Computed values

ordered Sc$_{0.5}$In$_{0.5}$N in P-4m2, -1% equibiaxial strain in (001) by DFT (PBE) => hole mass (harmonic mean over directions) 1.112 m_e, energy relative to the unstrained cell 1.353 meV/atom, mean in-plane stress, positive in tension -1.355 GPa
ordered Mg$_{0.75}$Zn$_{0.25}$Te in P-43m by PET-OMAD-S (machine-learned potential) => formation energy -0.71 eV per atom
CsCuO in Pnma by r2SCAN meta-GGA => density 4.62 g/cm³, energy above competing phases -60 meV/atom, cohesive energy 3.55 eV/atom
BaUWO$_{7}$ in Cmcm by r2SCAN+rVV10 => formation energy -2.99 eV per atom
LiPt$_{2}$B$_{2}$ in I4/mmm by r2SCAN meta-GGA => magnetic moment 0.00 μB per atom
Ni$_{2}$MnSi in Pmmn by r2SCAN meta-GGA => density 7.34 g/cm³, energy above competing phases 69 meV/atom, cohesive energy 4.74 eV/atom, states at Fermi level 0.48 per eV per atom
L12 TaCo3 in Pm-3m by DFT (PBE) => bulk modulus 248 GPa
zinc blende ZnTe, -1% equibiaxial strain in (110) by bond-order (force field) => energy relative to the unstrained cell 1.578 meV/atom, mean in-plane stress, positive in tension -0.925 GPa
ZnGaSbTe in Pmn2$_{1}$ by HSE06 hybrid DFT => calculated band gap 1.49 eV
LiNbI$_{2}$Cl$_{6}$ in P2/m by r2SCAN, of the electrons alone => birefringence 0.091, refractive index 2.002
Ta$_{2}$NbN$_{3}$ in P-6m2 by r2SCAN+rVV10 => density of states within about 0.2 eV of the Fermi level 0.038 states/eV per atom
CaCdO2 in P4/mmm by DFT (PBEsol) => transverse speed of sound in a polycrystal 3.391 km/s, elastic Debye temperature 474.9 K
ZrNb$_{2}$MoN$_{4}$ in P-6m2 by PBEsol with the coupling to phonons => Sommerfeld coefficient γ 8.93 mJ/(mol K²)
alpha-CdSO₄ in Pmn2₁ by r2SCANh => volume 12.2 Å³ per atom; vs lab value: volume = 12.12 Å³/atom (diffraction)
HgBeS$_{2}$ in P6$_{3}$mc by DFT (PBEsol) => formation energy -0.49 eV per atom
Sc4Rh3Ge4 in C2/m by DFT (PBE) => density 6.81 g/cm³, energy above competing phases 26 meV/atom, cohesive energy 5.35 eV/atom, states at Fermi level 0.68 per eV per atom